{"compound": "Ga2ZnON2", "space_group": "P3m1", "method": "r²SCAN+rVV10", "bulk modulus B [GPa]": 184}
{"compound": "AuCaSi", "space_group": "Pmma", "method": "PBEsol", "bulk modulus B [GPa]": 70}
{"compound": "langasite-type SnGa5La3O14", "method": "r²SCAN", "bulk modulus B [GPa]": 138}
{"compound": "Fe6O7F5", "space_group": "Pm", "method": "r²SCAN+U", "bulk modulus B [GPa]": 137}
{"compound": "AgNiMg2", "space_group": "P4/mmm", "method": "SevenNet-0 (machine-learned potential)", "bulk modulus B [GPa]": 87}
{"compound": "Al2Cu4MgSc", "space_group": "P4/mmm", "method": "r²SCAN", "bulk modulus B [GPa]": 111}
{"compound": "NiMnP", "space_group": "P4/nmm", "method": "PET-OMat-S (machine-learned potential)", "bulk modulus B [GPa]": 178}
{"compound": "SrCsSb", "space_group": "P63/mmc", "method": "LDA", "bulk modulus B [GPa]": 29}
{"compound": "ZnCd2S3", "space_group": "Cc", "method": "Stillinger-Weber (force field)", "bulk modulus B [GPa]": 66}
{"compound": "Ag2Pd4Fe", "space_group": "R-3m", "method": "r²SCAN", "bulk modulus B [GPa]": 153}
{"compound": "InRhNbLi", "space_group": "F-43m", "system": "on the lattice of LiNbRhAl", "method": "MACE-MPA-0 (machine-learned potential)", "bulk modulus B [GPa]": 246}
{"compound": "TaB", "space_group": "Pnma", "method": "HSE06", "bulk modulus B [GPa]": 307, "experiment": "TaB (Cmcm): bulk modulus 302 GPa (compression measurement)"}
{"compound": "Fe5Si3", "space_group": "R-3m", "method": "r²SCAN", "bulk modulus B [GPa]": 256, "experiment": "Fe5Si3 (P63/mcm): bulk modulus 172 GPa (Synchrotron XRD to 96 GPa)"}
{"compound": "W2AlTlO8", "space_group": "P-3m1", "method": "MACE-MPA-0 (machine-learned potential)", "bulk modulus B [GPa]": 35}
{"compound": "Pd2MgY3", "space_group": "P4/mmm", "method": "r²SCAN", "bulk modulus B [GPa]": 61}
{"compound": "Ga4InPt3Sr2", "space_group": "P-4m2", "method": "r²SCAN", "bulk modulus B [GPa]": 92}
{"compound": "Pd4La3", "space_group": "R-3", "method": "r²SCAN", "bulk modulus B [GPa]": 77}
{"compound": "V7Rh", "space_group": "I4/mmm", "method": "r²SCAN", "bulk modulus B [GPa]": 214}
{"compound": "IrLaSr2O6", "space_group": "C2/m", "method": "r²SCAN", "bulk modulus B [GPa]": 132}
{"compound": "ZnCuV", "space_group": "Cmme", "method": "r²SCAN", "bulk modulus B [GPa]": 144}
{"compound": "ordered In0.25Al0.75P", "space_group": "I4/mmm", "method": "GFN1-xTB (tight binding)", "bulk modulus B [GPa]": 91}
{"compound": "TaCoO3", "space_group": "R-3", "method": "PET-OMat-S (machine-learned potential)", "bulk modulus B [GPa]": 126}
{"compound": "Ba2P7Br", "space_group": "P21/m", "method": "r²SCAN", "bulk modulus B [GPa]": 31}
{"compound": "uranium nitride bromide (UNBr)", "space_group": "P4/nmm", "method": "r²SCAN+rVV10", "bulk modulus B [GPa]": 50}